{"formula": "Sr2Ca2SbAsO", "sg": "I4mm", "xc": "r2SCAN+rVV10 and r2SCAN", "electron–LO-phonon coupling constant α_e": 0.975, "polaronic binding energy of a conduction electron [meV]": 28, "electron polaron mass [m_e]": 0.29, "Fröhlich electron-phonon coupling parameter for holes": 1.42, "stabilisation energy of the hole polaron [meV]": 41, "polaron effective mass m_p* (holes) [m_e]": 0.71}
{"formula": "As(0001) contact to 1L-SnS", "xc": "r2SCAN+rVV10 with HSE06 band edges", "remark": "this method failed a lab check: a barrier's change between two contacts, against spectra", "φ_Bn [eV]": 1.19, "φ_Bp [eV]": 0.948}
{"formula": "largely disordered TcY/amorphous ZrO2 interface, with 2 O/nm² at the interface", "xc": "r2SCAN", "remark": "a learned potential made the glass", "metal work function after separation from the dielectric [eV]": 3.281, "ideal work of separation with unrelaxed surfaces [J/m²]": 4.315}
{"formula": "BiS2", "sg": "C2/m", "xc": "GLLB-SC", "computed E_gap [eV]": 2.47, "observed": "BiS2 (monoclinic high-pressure phase, C2/m): band gap 1.1 eV (powder, UV-Vis-NIR spectroscopy)"}
{"formula": "C10H12N4O2SZn", "sg": "P-1", "xc": "r2SCAN+rVV10", "magnitude of C_Q(S) [MHz]": 32.1, "frequency of the uppermost S NQR line [MHz]": 16.1}
{"formula": "RuAl7", "sg": "P-1", "xc": "HSE06", "mean density of states in a window of roughly ±0.2 eV centred on E_F [states/eV per atom]": 0.374}
{"formula": "Fr2PtPo2", "sg": "Immm", "xc": "r2SCAN+rVV10", "5d orbital population per Pt atom (occupied states)": 9.1, "normalized first moment of the occupied Pt 5d projected density of states about the VBM [eV]": -2.40, "6p orbital population per Po atom (occupied states)": 4.6, "normalized first moment of the occupied Po 6p projected density of states about the VBM [eV]": -2.20}
{"formula": "Na2LaAcS4", "sg": "P2/m", "xc": "r2SCAN+rVV10 shifted to the HSE06 gap", "n_∞": 2.20, "high-frequency dielectric constant": 4.82, "index of refraction n for 589 nm light": 2.30, "birefringence Δn at long wavelengths": 0.109, "Δn at 589 nm": 0.127, "reciprocal dispersive power": 15}
{"formula": "Ca2SnN", "sg": "Cmcm", "xc": "r2SCAN", "spectral reflectance R(λ) at 450 nm [%]": 38, "spectral reflectance R(λ) at 550 nm [%]": 49, "spectral reflectance R(λ) at 633 nm [%]": 51, "spectral reflectance R(λ) at 650 nm [%]": 51}
{"formula": "Sc2WO6", "sg": "P321", "case": "mobile electrons", "xc": "HSE06 with spin–orbit coupling", "maximum PF/τ at 300 K [×10¹⁰ W/(m K² s)]": 4.4, "maximum PF/τ at 600 K [×10¹⁰ W/(m K² s)]": 6.6, "maximum PF/τ at 900 K [×10¹⁰ W/(m K² s)]": 7.9}
{"formula": "TmSb", "sg": "Fm-3m", "case": "holes", "xc": "r2SCAN with spin–orbit coupling", "remark": "The undoped crystal's own electrons and holes change the coefficient by 10 μV/K or more up to 10²¹ per cm³ at 300 K, up to 10²¹ at 600 K and up to 10²¹ at 900 K, and the second set's often at heavier doping and lower temperature too. Those values, of which some even have their sign reversed, hang on the overlap, and on giving electrons and holes the same relaxation time. r2SCAN can close a real gap. In the DFT code and without spin-orbit coupling, HSE06 gives these bands no gap", "thermopower at 900 K for a doping level of 1e+18 cm⁻³ [uV/K]": -18, "thermopower at 900 K for a doping level of 1e+19 cm⁻³ [uV/K]": -18, "thermopower at 900 K for a doping level of 1e+20 cm⁻³ [uV/K]": -17, "thermopower at 900 K for a doping level of 1e+21 cm⁻³ [uV/K]": 7}
{"formula": "NdTbH2I4", "sg": "P-6m2", "xc": "r2SCAN+rVV10", "density-of-states mass of conduction electrons [m_e]": 4.2, "conduction-band effective DOS at 300 K [per cm³]": 2.2e+20, "energy separation between the two lowest conduction bands [eV]": 0.36, "effective mass of a hole (m*_h) [m_e]": 1.5, "DOS effective mass m*_DOS (holes) [m_e]": 2.1, "effective density of states in the valence band at 300 K [per cm³]": 7.8e+19}
{"formula": "Hf5Al11", "sg": "P4mm", "xc": "r2SCAN", "density of states at the Fermi level [per eV per atom]": 0.32}
{"formula": "CaF2-type NiSi2", "xc": "r2SCAN", "atomic volume [Å³/atom]": 13.0, "observed": "volume 13.17 Å³/atom (diffraction)"}
{"formula": "Si2Se3S", "sg": "Cm", "case": "substitutional iron on the silicon site (Fe_Si)", "xc": "r2SCAN+rVV10 with HSE06 band edges", "remark": "further charges may be stable", "N_unpaired (q = +1)": 3, "N_unpaired (q = 0)": 4, "N_unpaired (q = -1)": 5}
{"formula": "SrAg5", "sg": "P6/mmm", "case": "ε_biax = +1.5% in the (11-20) plane", "xc": "HSE06", "lowest optical phonon frequency at Γ (imaginary shown as negative) [cm⁻¹]": 46.23}
{"formula": "Mg2CdZnSe4", "sg": "I-42m", "case": "magnesium antisite on the zinc site (Mg_Zn), under the most favorable growth conditions for the defect", "xc": "r2SCAN+rVV10 with HSE06 band edges", "formation energy in the +2 charge state with the Fermi level at the valence band maximum [eV]": 0.72, "formation energy in the 0 charge state with the Fermi level at the valence band maximum [eV]": -0.01}
{"formula": "In0.875Ga0.125As0.3125P0.6875/InP on a (001) InP substrate", "xc": "HSE06 with spin–orbit coupling", "conduction band lineup (InP measured from In0.875Ga0.125As0.3125P0.6875) [eV]": 0.141, "valence band lineup (In0.875Ga0.125As0.3125P0.6875 measured from InP) [eV]": 0.179, "computed bandgap of In0.875Ga0.125As0.3125P0.6875 [eV]": 1.064, "computed bandgap of InP [eV]": 1.384}
{"formula": "Ag2Zn2F7", "sg": "Fd-3m", "case": "(110)-oriented surface, terminated by half a plane of AgZn, with 2 F beneath", "xc": "r2SCAN", "electron work function [eV]": 6.68}
{"formula": "film of face-centered cubic Pt(100) on hexagonal Ru2B3(10-11), lattice match 2", "xc": "r2SCAN+rVV10", "work of separation [J/m²]": 4.97, "d_min (film–substrate) [Å]": 2.03, "contact potential difference [eV]": 0.510}
{"formula": "a-CaMgLa (atomic ratio Ca:Mg:La = 70:20:10)", "xc": "r2SCAN", "remark": "a learned potential made the glass; this method failed its lab check", "total thermal conductivity κ_tot at 600 K [W m-1 K-1]": 13.6}
{"formula": "HfCuGaAl", "sg": "Pmmm", "xc": "r2SCAN", "ε″ (interband, 0.5 eV)": 20, "ε″ (interband, 0.75 eV)": 20, "ε″ (interband, 1 eV)": 21, "ε″ (interband, 1.25 eV)": 19, "ε″ (interband, 1.5 eV)": 17, "ε″ (interband, 2 eV)": 17}
{"formula": "Zn4Se3S", "sg": "P-43m", "case": "substitutional fluorine on the selenium site (F_Se)", "xc": "HSE06", "(+/-) defect level above the top of the valence band [eV]": 2.14, "(+/-) defect level below the bottom of the conduction band [eV]": 0.44}
{"formula": "BaPb3Te4", "sg": "Cmmm", "xc": "PBE0", "computed smallest valence-to-conduction band gap at the same k-point [eV]": 2.052}
{"formula": "Ra2MgF6", "sg": "I4/mmm", "xc": "PET-MAD-S 1.6 (machine-learned potential)", "C44 [GPa]": 23.83, "Hill-averaged Poisson ratio": 0.313, "polycrystalline longitudinal sound velocity [km/s]": 3.738, "transverse wave speed c_T in a polycrystalline solid [km/s]": 1.949, "Θ_D (elastic) [K]": 254.6}
{"formula": "6H-perovskite Ba3ZrIr2O9", "xc": "r2SCAN", "Ba 5d PDOS at E_F (states/eV/Ba atom)": 0.004, "Zr 4d PDOS at E_F (states/eV/Zr atom)": 0.015, "Ir 5d PDOS at E_F (states/eV/Ir atom)": 0.21, "O 2p PDOS at E_F (states/eV/O atom)": 0.039}
{"formula": "Ta2P3", "sg": "P-6m2", "case": "with the lattice vectors of Mo2P3", "xc": "r2SCAN", "remark": "doubtful", "bulk resistivity × MFP, c direction [10⁻¹⁶ Ω m²]": 16.09}
{"formula": "C12H14Cl6N2Pu", "sg": "P-1", "xc": "r2SCAN+rVV10", "formation energy per atom [eV atom⁻¹]": -0.48}
{"formula": "Ge", "case": "substitutional bismuth impurity next to a substitutional phosphorus impurity (Bi_Ge–P_Ge)", "xc": "r2SCAN", "(2+/0) defect level above the top of the valence band [eV]": 0.10}
{"formula": "MnCo5Ga4", "sg": "P4/mmm", "xc": "r2SCAN", "bare conduction-electron plasma energy E_p [eV]": 3.96, "lowest of the three principal unscreened plasma energies [eV]": 2.38, "energy of the lowest-lying plasmon [eV]": 18.31, "percentage of solar radiation absorbed by an opaque slab [%]": 48, "T_vis of a 10 nm film [%]": 30, "spectral width of the hyperbolic regime [eV]": 0.00}
{"formula": "C14 Laves phase TaCo2", "case": "substitutional manganese on the cobalt site (Mn_Co) (site 1 of 2), 1/24 substitution", "xc": "r2SCAN+rVV10", "remark": "doubtful: it includes the strain energy of another functional's geometry", "substitution energy [eV]": -0.05}
{"formula": "Ca2AgBiSe4", "sg": "P2/m", "xc": "r2SCAN shifted to the HSE06 gap with spin–orbit coupling", "computed absorption onset energy minus bandgap [eV]": 0.17, "direct absorption onset at α = 10 μm⁻¹ [eV]": 2.27, "α at 589 nm (direct transitions only) [per μm]": 6.6, "ideal solar cell efficiency for a 0.5 μm thick absorber with direct absorption only [%]": 27.0}